Computed values

Crystal & Symmetry & Case & Theory & Cell volume per atom [Å³ per atom] & lab value \\
\hline
SnInCo2Ir2Hf2 & P-4m2, No. 115 & - & PET-OMat-S (machine-learned potential) & 16.8 & - \\
CuYP2 & P4/nmm, No. 129 & - & r2SCAN meta-GGA & 16.9 & CuYP2 (Cmme): volume = 17.13 Å³/atom (diffraction) \\
Zr2ScAs2 & P4/mbm, No. 127 & - & r2SCAN meta-GGA & 19.5 & - \\
BeH(BH4) & C2221 & - & r2SCAN meta-GGA & 10.2 & - \\
Zn2Zr7HfMg2 & I4mm, No. 107 & - & HSEsol & 21.4 & - \\
HgKRbTe & F-43m, No. 216 & - & rMS-RPBEl & 42.6 & - \\
TiZn2Te4 & P3, No. 143 & no spin & r²SCAN+rVV10 & 30.8 & - \\
Re5S6Se4 & Cm & - & rVV10 & 19.6 & - \\
MgSnF6 & Fm-3m & - & r2SCAN meta-GGA & 15.3 & - \\
PbNa3F6 & R3, No. 146 & - & r2SCAN meta-GGA & 14.6 & - \\
Ga4Zn2Ca & I4/mmm, No. 139 & - & BEEF-vdW & 19.8 & - \\
SrCuIrO5 & C2/c & - & r²SCAN+U & 12.7 & - \\
LiY3Si2O8F2 & C2/c & - & r2SCAN meta-GGA & 11.8 & volume = 11.80 Å³/atom (293 K, diffraction) \\
Sn2Pd3RhLa2 & P3m1, No. 156 & - & r2SCAN meta-GGA & 21.9 & - \\
V2WGe2Si4 & C2/m, No. 12 & - & DFT (PBEsol) & 13.4 & - \\
hcp Sn & P63/mmc & - & PET-OMAD-S (machine-learned potential) & 26.3 & Sn (I41/amd): volume = 27.05 Å³/atom (diffraction) \\